Ge3CO8 (C2) by SevenNet-0 (machine-learned potential) (remark: without LO-TO splitting) → highest-frequency Γ mode without LO–TO splitting 1014 cm^-1
IrRu3O8 (No. 71) by DFT-r2SCAN (remark: without LO-TO splitting) → highest-frequency Γ mode without LO–TO splitting 706 cm^-1
AlGa2PAs2 (No. 119) by BEEF-vdW (remark: without LO-TO splitting) → highest-frequency Γ mode without LO–TO splitting 376 cm^-1
NH4LiBeF4 (No. 33) by DFT-r2SCAN (remark: without LO-TO splitting) → highest-frequency Γ mode without LO–TO splitting 3443 cm^-1
VMg2LaN4 (No. 31) by DFT-r2SCAN (remark: without LO-TO splitting) → highest-frequency Γ mode without LO–TO splitting 836 cm^-1
InCr5S8 (P1) by DFT-r2SCAN (remark: has imaginary modes; without LO-TO splitting) → highest-frequency Γ mode without LO–TO splitting 387 cm^-1
ordered SrMgSi0.5Ge0.5 (No. 99), uniaxially strained by -0.75% along [110] by DFT-r2SCAN (remark: without LO-TO splitting) → highest-frequency Γ mode without LO–TO splitting 298 cm^-1
Mo2Y2C3 (No. 12) by PET-MAD-S 1.6 (machine-learned potential) (remark: without LO-TO splitting) → highest-frequency Γ mode without LO–TO splitting 553 cm^-1
Zn3Cd3SeTe5 (No. 156), uniaxially strained by +3% along [0001] by DFT-HSE06 (remark: without LO-TO splitting) → highest-frequency Γ mode without LO–TO splitting 209 cm^-1
ReMoS3Te (P3m1), at 1.5 GPa by HSE06+D3(BJ) (remark: without LO-TO splitting) → highest-frequency Γ mode without LO–TO splitting 493 cm^-1
BaS2 (Immm), +3.6% biaxial strain in the (010) plane, other dimensions held by DFT-PBEsol (remark: without LO-TO splitting) → highest-frequency Γ mode without LO–TO splitting 471 cm^-1 [observed: BaS2 (C2/c): highest zone-centre phonon 474 cm⁻¹ (nanostructure, Raman)]
SnGaKS4 (No. 82), -1.5% isotropic strain within the (001) plane by DFT-r2SCAN (remark: without LO-TO splitting) → highest-frequency Γ mode without LO–TO splitting 371 cm^-1
CoLaGe2 (No. 63) by DFT-r2SCAN (remark: without LO-TO splitting) → highest-frequency Γ mode without LO–TO splitting 269 cm^-1
ZnY3Mg3Si2 (No. 189) by PET-MAD-S 1.6 (machine-learned potential) (remark: without LO-TO splitting) → highest-frequency Γ mode without LO–TO splitting 298 cm^-1
Mo3TiSi2C6 (No. 156) by MACE-MPA-0 (machine-learned potential) (remark: without LO-TO splitting) → highest-frequency Γ mode without LO–TO splitting 653 cm^-1
cubic cadmium peroxide (No. 205) by DFT-r2SCAN (remark: without LO-TO splitting) → highest-frequency Γ mode without LO–TO splitting 874 cm^-1
ordered In0.5Ga0.5BAs2 (No. 38) by DFT-PBEsol (remark: without LO-TO splitting) → highest-frequency Γ mode without LO–TO splitting 589 cm^-1
HfZrO4 (C2/m) by DFT-PBEsol (remark: without LO-TO splitting) → highest-frequency Γ mode without LO–TO splitting 768 cm^-1
Ca4NPTe (No. 63) by DFT-PBEsol (remark: without LO-TO splitting) → highest-frequency Γ mode without LO–TO splitting 498 cm^-1
FeY2C2 (No. 12) by DFT-PBEsol (remark: without LO-TO splitting) → highest-frequency Γ mode without LO–TO splitting 705 cm^-1
KAcSe2 (No. 166), -2% isotropic strain within the (0001) plane by DFT-PBEsol (remark: without LO-TO splitting) → highest-frequency Γ mode without LO–TO splitting 152 cm^-1
GaTi2O (No. 160) by DFT-HSE06 (remark: without LO-TO splitting) → highest-frequency Γ mode without LO–TO splitting 526 cm^-1
Al2BP2As (No. 119) by DFT-PBEsol (remark: without LO-TO splitting) → highest-frequency Γ mode without LO–TO splitting 630 cm^-1
A15 Mo3Ge (No. 223) by DFT-r2SCAN (remark: without LO-TO splitting) → highest-frequency Γ mode without LO–TO splitting 263 cm^-1